We ran r2SCAN on TiZr$_2$ in Cmcm and found that its enthalpy of formation is 0.04 eV atom⁻¹.
When Al$_2$GaLa$_2$Sb in P-6m2 is calculated with PBEsol, the enthalpy of formation is -0.63 eV atom⁻¹.
When NbCuK$_2$Se$_4$ in Fddd is calculated with r2SCAN+rVV10, the enthalpy of formation is -1.09 eV atom⁻¹.
We ran r2SCAN on Pd$_6$SiAs$_2$ in P-62m and found that its enthalpy of formation is -0.51 eV atom⁻¹.
When CdCl2-type MnCl$_2$ is calculated with MACE-MPA-0 (a learned potential that was trained on PBE), at its own relaxed structure and not DFT's, the enthalpy of formation is -1.08 eV atom⁻¹. When it is measured, the formation enthalpy is -481 kJ/mol, or -1.66 eV/atom (trigonal, 298 K).
When K2TaF6 in P42/mnm is calculated with r2SCAN, the enthalpy of formation is -3.22 eV atom⁻¹.
When RuCoGe2Si2 in R-3m, rhombohedral is calculated with HSE06 (remark: doubtful: it includes the strain energy of another functional's geometry), the enthalpy of formation is -0.15 eV atom⁻¹.
When InAlIr$_6$V$_4$ in I4/mmm is calculated with AM05, the enthalpy of formation is -0.47 eV atom⁻¹.
We ran MACE-MPA-0 (machine-learned potential) on TiZn$_2$O$_4$ in P-3m1 and found that its enthalpy of formation is -2.10 eV atom⁻¹. Experiment gives TiZn2O4 (alloy, Fd-3m) a formation enthalpy of -1652 kJ/mol (298.15 K, critical compilation of thermochemical measurements).
We ran PBEsol on Fe$_2$VSi in F-43m (remark: doubtful) and found that its enthalpy of formation is -0.36 eV atom⁻¹.
When NH$_4$SmHP$_3$O$_{10}$ in P-1 is calculated with r2SCAN+rVV10, the enthalpy of formation is -2.10 eV atom⁻¹.
We ran r2SCAN on Gd$_2$NaF$_7$ in R-3m and found that its enthalpy of formation is -4.06 eV atom⁻¹.
When LaCCl in C2/m is calculated with r2SCAN+rVV10, the enthalpy of formation is -1.54 eV atom⁻¹.
We ran r2SCAN on a random solid solution of (Ba$_{0.25}$Sr$_{0.75}$)$_2$CuO$_3$ in Immm and found that its enthalpy of formation is -2.27 eV atom⁻¹.
When K3Y3HfSe8 in R-3m is calculated with r2SCAN+rVV10, the enthalpy of formation is -1.95 eV atom⁻¹.
When PtMgTe in F-43m is calculated with r2SCAN+rVV10, the enthalpy of formation is -0.70 eV atom⁻¹.